DFT results

According to r²SCAN+rVV10, Co7O12 [No. 146] has a maximum local magnetic moment of 0.43 μB, a magnetisation μ0M of 0.21 T and an E(lowest non-FM order) − E(FM) of 12 meV per magnetic atom. At the DFT-r2SCAN level, B12Cr2Mn [No. 58] shows a maximum local magnetic moment of 0.60 μB, a magnetisation μ0M of 0.00 T, an absolute DOS spin polarization at EF of 0.0 % and an E(lowest non-FM order) − E(FM) of -6 meV per magnetic atom. At the DFT-r2SCAN level, AsMnTi [No. 189] (remark: the magnetic order is undecided) shows a maximum local magnetic moment of 3.03 μB, a magnetisation μ0M of 0.20 T, an absolute DOS spin polarization at EF of 7 % and an E(lowest non-FM order) − E(FM) of -32 meV per magnetic atom. According to r²SCAN+rVV10, CoMoO6V [No. 102] has a maximum local magnetic moment of 2.55 μB, a magnetisation μ0M of 0.25 T and an absolute DOS spin polarization at EF of 100 %. According to DFT-r2SCAN, Co9H4Ni7 [No. 164] (remark: the magnetic order is undecided) has a maximum local magnetic moment of 1.99 μB, a magnetisation μ0M of 1.21 T, an absolute DOS spin polarization at EF of 56 % and an E(lowest non-FM order) − E(FM) of 0.0 meV per magnetic atom. According to DFT-r2SCAN, B2CMo [No. 166] has a maximum local magnetic moment of 1.56 μB, a magnetisation μ0M of 0.00 T, an absolute DOS spin polarization at EF of 0.0 % and an E(lowest non-FM order) − E(FM) of -38 meV per magnetic atom. At the DFT-r2SCAN level, Cu2Mg3Ni2O8 [No. 2] shows a maximum local magnetic moment of 1.65 μB, a magnetisation μ0M of 0.00 T, an absolute DOS spin polarization at EF of 0.0 % and an E(lowest non-FM order) − E(FM) of -9.9 meV per magnetic atom. According to r²SCAN+U+rVV10, Br2ClFe [No. 15] has a maximum local magnetic moment of 3.94 μB, a magnetisation μ0M of 0.00 T and an E(lowest non-FM order) − E(FM) of -129 meV per magnetic atom. At the DFT-r2SCAN level, Ir2MnAl [R-3m] shows a maximum local magnetic moment of 3.74 μB, a magnetisation μ0M of 0.00 T, an absolute DOS spin polarization at EF of 0.0 % and an E(lowest non-FM order) − E(FM) of -71 meV per magnetic atom. At the DFT-PBE level, Ag3Ir2LiO6 [No. 12] shows a maximum local magnetic moment of 0.45 μB, a magnetisation μ0M of 0.15 T, an absolute DOS spin polarization at EF of 94 % and an E(lowest non-FM order) − E(FM) of 6 meV per magnetic atom. According to DFT-r2SCAN, CuHgO2 [No. 88] has a maximum local magnetic moment of 0.59 μB, a magnetisation μ0M of 0.00 T and an E(lowest non-FM order) − E(FM) of -34 meV per magnetic atom. At the r²SCAN+rVV10 level, Ba2Mn2SnAs4 [P-4m2] shows a maximum local magnetic moment of 3.90 μB, a magnetisation μ0M of 0.00 T and an E(lowest non-FM order) − E(FM) of -457.7 meV per magnetic atom. At the DFT-r2SCAN level, LuO4Pu [No. 123] (remark: the magnetic order is undecided) shows a maximum local magnetic moment of 2.92 μB, a magnetisation μ0M of 0.48 T and an E(lowest non-FM order) − E(FM) of 0.0 meV per magnetic atom. At the DFT-PBE level, Co2B (dicobalt boride) [No. 140] shows a maximum local magnetic moment of 1.08 μB, a magnetisation μ0M of 0.92 T, an absolute DOS spin polarization at EF of 47 % and an E(lowest non-FM order) − E(FM) of 14 meV per magnetic atom. Measurements on it find an ordered moment of 0.8 μB (tetragonal CuAl2-type, for Co) and a saturation moment per atom of 0.507 μB (printed per 3d atom). According to DFT-HSE06, Ca2CoO4 [No. 62] has a maximum local magnetic moment of 3.07 μB, a magnetisation μ0M of 0.00 T and an E(lowest non-FM order) − E(FM) of -4 meV per magnetic atom. At the r²SCAN+U level, NiMn2O4 (nickel manganite) [No. 43] shows a maximum local magnetic moment of 3.32 μB, a magnetisation μ0M of 0.00 T and an E(lowest non-FM order) − E(FM) of -57.5 meV per magnetic atom. Measurements on NiMn2O4 (phase not stated) find a saturation moment per atom of 0.05 μB (4.2 K, cation distribution parameter y = 0.74).